## AuCu3-type Pd3Lu
r2SCAN+rVV10 results
formation energy from the elements: -0.9 eV/atom

## BiGa2NaKSb7 (Pmn2_1)
r2SCAN+rVV10 results
formation energy from the elements: -0.2 eV/atom

## FeLa6Ge2 (P-62m)
r2SCAN results
formation energy from the elements: -0.5 eV/atom

## PtSb2 (Pnnm), non-spin-polarized
r2SCAN+rVV10 results
formation energy from the elements: -0.5 eV/atom
measured: PtSb2 (Pa-3): formation enthalpy = -161 kJ/mol (at 298 K, by direct synthesis calorimetry)

## LiSi2N3 (Cmc21)
r2SCAN results
formation energy from the elements: -1.3 eV/atom

## GaAcN (R-3m)
r2SCAN+rVV10 results
formation energy from the elements: -1.1 eV/atom

## ZrCuGa (P63/mmc)
OFR2 results
formation energy from the elements: -0.5 eV/atom

## FeBaB (P4/nmm)
r2SCAN+rVV10 results
formation energy from the elements: 0.0 eV/atom

## TaLuN2 (P6_3/mmc)
PET-MAD-S 1.6 (machine-learned potential) results
formation energy from the elements: -1.8 eV/atom

## AgCa4O5 (I4/m)
r2SCAN results
formation energy from the elements: -2.6 eV/atom

## ordered CGe0.5Si3.5 (Imm2)
r2SCAN results
formation energy from the elements: 0.3 eV/atom

## IrLaO4 (P2_1/c)
r2SCAN results
formation energy from the elements: -2.1 eV/atom

## Ta (Cmmm), non-spin-polarized
r2SCAN results
formation energy from the elements: 0.0 eV/atom

## HfYLaSe5 (P2_1/c)
r2SCAN+rVV10 results
formation energy from the elements: -1.9 eV/atom

## TiSc3Ag3Te8 (R-3m)
r2SCAN+rVV10 results
formation energy from the elements: -0.8 eV/atom

## Al2RuZr (P4/mmm)
r2SCAN results
formation energy from the elements: -0.6 eV/atom

## Cr2CaO6 (C2/m)
r2SCAN+U results
formation energy from the elements: -2.2 eV/atom

## Ba2Sr2ZnAu (P-4m2)
PBEsol results
formation energy from the elements: -0.2 eV/atom

## MgMnCu4Cd2 (P4/mmm)
SCAN results
remark: doubtful: it includes the strain energy of another functional's geometry
formation energy from the elements: 0.0 eV/atom

## ZnCuRhHf (I-4m2)
HSE06 results
formation energy from the elements: -0.5 eV/atom

## Si3N4 (P3)
r2SCAN results
formation energy from the elements: -1.3 eV/atom
measured: Si3N4 (phase not stated): formation enthalpy = -787.8 kJ/mol (298.15 K)

## Hg4ZnSe2Te3 (R3m)
PBEsol results
formation energy from the elements: -0.2 eV/atom

## Tl2PbTe2O6 (R-3m)
r2SCAN+rVV10 results
formation energy from the elements: -1.0 eV/atom

## BiPd2La2 (P4/mbm)
r2SCAN+rVV10 results
formation energy from the elements: -1.0 eV/atom